Computed values

r2SCAN run on orthorhombic CePd₂Sn₄ in No. 63 finished: energy above hull = 3 meV/atom, cohesive energy = 4.19 eV/atom, states at Fermi level = 0.42 per eV per atom, unenhanced Sommerfeld coefficient = 7.00 mJ/(mol K²), density = 8.54 g/cm³, formation energy with spin-orbit coupling = -0.587 eV/atom
r2SCAN run on orthorhombic Ca₅VN₅ in No. 57 finished: vibrational entropy (50 K) = 9 J/(mol K), vibrational entropy (100 K) = 46 J/(mol K), vibrational entropy (200 K) = 140 J/(mol K), vibrational entropy (298 K) = 219 J/(mol K), vibrational entropy (600 K) = 387 J/(mol K), vibrational entropy (1000 K) = 521 J/(mol K)
PET-OMAD-S (machine-learned potential) run on hexagonal ScVB₄ in No. 191 finished: lowest optical phonon at the zone centre (negative if imaginary) = 275.6 cm⁻¹, mean linear thermal expansion coefficient at 300 K = 6.789 10⁻⁶/K, thermal expansion coefficient across the c axis at 300 K = 5.413 10⁻⁶/K, thermal expansion coefficient along the c axis at 300 K = 9.542 10⁻⁶/K, mean Grüneisen parameter at 300 K = 1.460, heat capacity at constant pressure at 300 K = 93.48 J/(mol K)
r2SCAN run on tetragonal UPt₂Si₂ in No. 129 finished: energy above hull = 0.0 meV/atom, cohesive energy = 6.21 eV/atom, states at Fermi level = 0.48 per eV per atom, unenhanced Sommerfeld coefficient = 5.60 mJ/(mol K²), density = 12.97 g/cm³, formation energy with spin-orbit coupling = -0.961 eV/atom [expt.: Sommerfeld coefficient = 32 mJ/(mol K²) (roughly)]
r2SCAN+rVV10 run on monoclinic K₇OI₄ in No. 12 finished: energy above hull = 56 meV/atom, cohesive energy = 2.66 eV/atom, states at Fermi level = 0.14 per eV per atom, unenhanced Sommerfeld coefficient = 4.0 mJ/(mol K²), density = 2.64 g/cm³, formation energy with spin-orbit coupling = -1.389 eV/atom
r2SCAN run on cubic Mg₂AuGa in No. 225 finished: energy above hull = 49 meV/atom, cohesive energy = 2.78 eV/atom, states at Fermi level = 0.31 per eV per atom, unenhanced Sommerfeld coefficient = 2.92 mJ/(mol K²), density = 7.32 g/cm³, formation energy with spin-orbit coupling = -0.364 eV/atom
PET-MAD, harmonic, on a structure that the potential relaxed and DFT didn't run on rhombohedral NiZnAsBr in No. 166 finished: ratio of the lowest phonon gap's upper edge to its lower (1 if there is no gap) by a learned potential = 1.15, zero-point energy by a learned potential = 28.3 meV per atom, vibrational entropy at 298 K by a learned potential = 146.4 J/(mol K)
r2SCAN run on monoclinic AgCuSe₃ in No. 15 finished: energy above hull = 112 meV/atom, cohesive energy = 2.89 eV/atom, states at Fermi level = 0.39 per eV per atom, unenhanced Sommerfeld coefficient = 4.55 mJ/(mol K²), density = 5.99 g/cm³
PBEsol+DMFT at 600 K with a fixed double counting run on hexagonal GaTi₄N₃ in No. 194 finished: magnetic ions' share of the states at the poorer edge of the gap by DMFT, taken as 0 if there is no gap or a wide band sets it = 0.00 %, electronic heat capacity coefficient by DMFT = 3.60 mJ/(mol K²)
r2SCAN run on Rb2RuOs3O12 in R-3m finished: energy above hull = 9 meV/atom, cohesive energy = 5.00 eV/atom, states at Fermi level = 0.27 per eV per atom, unenhanced Sommerfeld coefficient = 11.3 mJ/(mol K²), density = 6.66 g/cm³, formation energy with spin-orbit coupling = -1.332 eV/atom
r2SCAN run on BaMg2IrIn in P4/mmm finished: energy above hull = 50 meV/atom, cohesive energy = 3.40 eV/atom, states at Fermi level = 0.46 per eV per atom, unenhanced Sommerfeld coefficient = 5.35 mJ/(mol K²), density = 6.02 g/cm³, formation energy with spin-orbit coupling = -0.397 eV/atom
PBEsol+DMFT run on cubic Pd₃Al in No. 221 finished: electronic heat capacity coefficient γ = 6.012 mJ/(mol K²)
PBEsol run on open-framework elemental silicon (Si24) finished: lowest optical phonon at the zone centre (negative if imaginary) = 54.93 cm⁻¹, mean linear thermal expansion coefficient at 300 K = 1.113 10⁻⁶/K, mean Grüneisen parameter at 300 K = 0.174, heat capacity at constant pressure at 300 K = 2.419 k_B per atom, entropy at 298.15 K = 2.509 k_B per atom [expt.: Si (Fd-3m): Grüneisen parameter = 0.44 (298 K, heat capacity taken from Debye model, expansion and bulk modulus), heat capacity = 19.7 J/(mol K) (298 K); Si (diamond, Fd-3m): standard entropy = 18.9 J/(mol K); Si (phase not stated): linear thermal expansion coefficient = 2.6 10⁻⁶/K (silicon die, TMA)]
PBEsol+DMFT run on tetragonal HfMn₂P₂ in No. 139 finished: electronic heat capacity coefficient γ = 10.225 mJ/(mol K²)
r2SCAN run on orthorhombic V₂MnSi in No. 40 finished: energy above hull = 5 meV/atom, cohesive energy = 4.78 eV/atom, states at Fermi level = 0.50 per eV per atom, unenhanced Sommerfeld coefficient = 4.68 mJ/(mol K²), density = 6.34 g/cm³
PBEsol+DMFT run on tetragonal RuPt₃ in No. 123 finished: electronic heat capacity coefficient γ = 13.624 mJ/(mol K²)
r2SCAN run on PdIn3 in Pnma finished: energy above hull = 47 meV/atom, cohesive energy = 3.16 eV/atom, states at Fermi level = 0.30 per eV per atom, unenhanced Sommerfeld coefficient = 2.88 mJ/(mol K²), density = 8.67 g/cm³
r2SCAN run on orthorhombic Sc₆Ni₂Ag in No. 71 finished: energy above hull = 29 meV/atom, cohesive energy = 4.32 eV/atom, states at Fermi level = 1.09 per eV per atom, unenhanced Sommerfeld coefficient = 23.13 mJ/(mol K²), density = 4.60 g/cm³
r2SCAN run on rhombohedral CdAl₄As₄S in No. 160 finished: vibrational entropy (50 K) = 30 J/(mol K), vibrational entropy (100 K) = 90 J/(mol K), vibrational entropy (200 K) = 201 J/(mol K), vibrational entropy (298 K) = 285 J/(mol K), vibrational entropy (600 K) = 448 J/(mol K), vibrational entropy (1000 K) = 573 J/(mol K)
r2SCAN run on monoclinic Ba₂CaSiO in No. 12 finished: mean linear thermal expansion coefficient at 300 K = 14.46 10⁻⁶/K, mean Grüneisen parameter at 300 K = 1.316, heat capacity at constant pressure at 300 K = 120.30 J/(mol K), entropy at 298.15 K = 189.90 J/(mol K)
PBEsol+DMFT run on V3W6Cr2, (110) film, about 8 Å thick (on the ordered crystal's own axes) finished: electronic heat capacity coefficient γ = 32.88 mJ/(mol K²)
r2SCAN run on V8N in P42/mnm finished: isochoric heat capacity (50 K) = 21.6 J/(mol K), isochoric heat capacity (100 K) = 90.0 J/(mol K), isochoric heat capacity (200 K) = 164.7 J/(mol K), isochoric heat capacity (298 K) = 191.7 J/(mol K), isochoric heat capacity (600 K) = 215.1 J/(mol K), isochoric heat capacity (1000 K) = 221.4 J/(mol K)
r2SCAN, harmonic run on double perovskite strontium aluminum tantalate (Sr2AlTaO6) in No. 225 finished: ratio of the lowest phonon gap's upper edge to its lower (1 if there is no gap) by r2SCAN = 1.16, zero-point energy by r2SCAN = 65.1 meV per atom, vibrational entropy at 298 K by r2SCAN = 203 J/(mol K)
r2SCAN run on triclinic CaLa₄Co₂ in No. 2 finished: energy above hull = 108 meV/atom, cohesive energy = 3.84 eV/atom, states at Fermi level = 0.79 per eV per atom, unenhanced Sommerfeld coefficient = 13.02 mJ/(mol K²), density = 5.14 g/cm³
PBEsol+DMFT run on tetragonal Ba₂CoAuN in No. 123, (001) plane strained biaxially by +1%, remaining dimensions unchanged finished: electronic heat capacity coefficient γ = 38.555 mJ/(mol K²)
r2SCAN run on tetragonal La₂AuZn₄Ga₃ in No. 115 finished: energy above hull = 22 meV/atom, cohesive energy = 3.15 eV/atom, states at Fermi level = 0.35 per eV per atom, unenhanced Sommerfeld coefficient = 8.2 mJ/(mol K²), density = 7.94 g/cm³, formation energy with spin-orbit coupling = -0.583 eV/atom
r2SCAN run on rhombohedral PdRhF₆ in No. 148 finished: isochoric heat capacity (50 K) = 28.8 J/(mol K), isochoric heat capacity (100 K) = 75.2 J/(mol K), isochoric heat capacity (200 K) = 136.8 J/(mol K), isochoric heat capacity (298 K) = 164.8 J/(mol K), isochoric heat capacity (600 K) = 189.6 J/(mol K), isochoric heat capacity (1000 K) = 196.0 J/(mol K)
r2SCAN run on Mn3Ni3As2P in P-62m finished: energy above hull = 15 meV/atom, cohesive energy = 4.12 eV/atom, states at Fermi level = 0.37 per eV per atom, unenhanced Sommerfeld coefficient = 7.83 mJ/(mol K²), density = 7.35 g/cm³
r2SCAN run on monoclinic La₃Ir₂Si₄ in No. 12 finished: energy above hull = 51 meV/atom, cohesive energy = 5.94 eV/atom, states at Fermi level = 0.63 per eV per atom, unenhanced Sommerfeld coefficient = 13.32 mJ/(mol K²), density = 7.67 g/cm³, formation energy with spin-orbit coupling = -0.974 eV/atom
r2SCAN run on orthorhombic RuCuZnAl in No. 47 finished: energy above hull = 58 meV/atom, cohesive energy = 4.17 eV/atom, states at Fermi level = 0.31 per eV per atom, unenhanced Sommerfeld coefficient = 2.96 mJ/(mol K²), density = 8.24 g/cm³
r2SCAN run on La2Pt3Al4Si2 in Cmmm finished: energy above hull = 18 meV/atom, cohesive energy = 5.50 eV/atom, states at Fermi level = 0.43 per eV per atom, unenhanced Sommerfeld coefficient = 11.2 mJ/(mol K²), density = 7.96 g/cm³, formation energy with spin-orbit coupling = -1.078 eV/atom
r2SCAN run on cubic ZnAlCr₄S₈ in No. 216 finished: vibrational entropy (50 K) = 17 J/(mol K), vibrational entropy (100 K) = 78 J/(mol K), vibrational entropy (200 K) = 223 J/(mol K), vibrational entropy (298 K) = 337 J/(mol K), vibrational entropy (600 K) = 564 J/(mol K), vibrational entropy (1000 K) = 739 J/(mol K)